DFT results

Compound; Symmetry; System; experimental value; Theory; Remark; Result
SrGa2As2O7; R32; -; -; r2SCAN meta-GGA; -; "mass density 4.18 g cm⁻³; formation energy with respect to competing phases 10 meV atom⁻¹; cohesive energy of the solid 4.77 eV/atom"
Sr2AgInO4; P4/mmm; -; -; DFT (PBE); doubtful; directionally averaged hole effective mass (harmonic mean) 0.640 mₑ
double perovskite Cs2NaScCl6; Fm-3m; -; -; r²SCAN+rVV10; -; "mass density 3.22 g cm⁻³; formation energy with respect to competing phases -29 meV atom⁻¹; cohesive energy of the solid 3.96 eV/atom"
Pd5Cu10Sn3; I4mm, no. 107; -; -; r2SCAN meta-GGA; -; atomic volume 14.3 Å³/atom
Ru5Ir3B4; P-6m2, no. 187; -; -; r2SCAN meta-GGA; -; "mass density 13.67 g cm⁻³; formation energy with respect to competing phases 42 meV atom⁻¹; cohesive energy of the solid 6.68 eV/atom; total density of states (TDOS) at E_F 0.43 per eV per atom"
GeBiSbTe4; P2/m, no. 10; freestanding sheet, layer count 2; -; rev-vdW-DF2; doubtful; cleaving energy 0.32 J m⁻²
+0.5%-strained InP with Zn doping of 1×10¹⁵ cm⁻³; -; -; -; VASP (r²SCAN); the next with an even envelope; separation from the next energy level 23.2 meV
barium zinc tungstate; Fm-3m, no. 225; at p = 8 GPa; Ba2ZnWO6 (Fm-3m) at ambient pressure: highest zone-centre phonon = 822 cm⁻¹ (powder, Raman); DFT (PBEsol); without LO-TO splitting; highest Γ-point phonon frequency 855 cm⁻¹
CuScO2 grown at 475 °C (anion share 0.55, Cu share 1) with Mg at a doping level of 10^17.5 cm⁻³; -; -; -; HSE06 with PBEsol spin-orbit and vibrational shifts; -; acceptor ionization energy 0.256 eV
rhombohedral antimony; R-3m, no. 166; at p = 1 GPa; Sb (A7 (Sb-I), R-3m) at ambient pressure: highest zone-centre phonon = 149.8 cm⁻¹ (300 K, Raman spectroscopy); DFT (PBEsol); without LO-TO splitting; highest Γ-point phonon frequency 134 cm⁻¹
Sr2MoWO8; I-4; -; -; PET-OMAD-S (machine-learned potential); -; "polycrystalline shear wave velocity 2.375 km s⁻¹; θ_D from elastic constants 324.9 K"
K2BiScTe4; R-3m; -; -; HSE06 hybrid DFT; -; "calculated smallest valence-to-conduction band separation at the same k-point 1.88 eV; mass density 5.04 g cm⁻³; formation energy with respect to competing phases 11 meV atom⁻¹"